Simulation summary

| formula | symmetry | system | method | result | measured |
|---|---|---|---|---|---|
| monoclinic AgP2 (silver diphosphide) | P21/c, #14 | T = 300 K | DFT (r2SCAN) | lattice contribution to the thermal conductivity parallel to a 1.1 W/(m K); lattice thermal conductivity along the b axis 1.1 W/(m K); lattice thermal conductivity along the c axis 1.6 W/(m K) | thermal conductivity = 1.2 W/(m K) (polycrystal, 295 K, less the electrons' part, lattice part of the measured thermal conductivity) |
| tetragonal Zn3BeSe4 | I-42m, #121 | hole transport | r2SCAN+SOC | S at carrier concentration 1e+18 cm⁻³ and T = 300 K 497 μV K⁻¹; S at carrier concentration 1e+19 cm⁻³ and T = 300 K 305 μV K⁻¹; S at carrier concentration 1e+20 cm⁻³ and T = 300 K 137 μV K⁻¹; S at carrier concentration 1e+21 cm⁻³ and T = 300 K 46 μV K⁻¹ | - |
| monoclinic Cu5SnO4(BO3)2 | P21/c, #14 | - | r2SCAN+U | energy above hull (E_hull) 22 meV atom⁻¹; density 5.55 g cm⁻³; formation enthalpy with spin-orbit coupling -1.514 eV/atom | - |
| monoclinic Fr2ReF7 | C2/c, #15 | - | DFT (r2SCAN) | Re spin moment magnitude (with SOC) 0.96 Bohr magnetons; total spin magnetization with SOC 1.96 μB per formula unit | - |